Simulation summary

Calculations on ordered Ge$_{0.75}$Si$_{0.25}$ (No. 156) (-0.75% biaxial strain in the (0001) plane) with B3PW91 yield a calculated band-gap energy of 1.20 eV.
With HSEsol, we obtain for a 2D sheet of BiSb$_3$Te$_6$ (No. 6) (2 layers) a calculated band-gap energy of 0.63 eV. In experiments on bulk BiSb3Te6 (alloy, R-3m), the band gap is 0.17 eV (FTIR absorption edge).
With r2SCAN+rVV10, we obtain for Zr2BN (R-3m) a calculated band-gap energy of 0.00 eV.
Calculations on LuTaO4 (P-4m2) with GW (G0W0@PBE) (remark: doubtful) yield a calculated band-gap energy of 2.30 eV.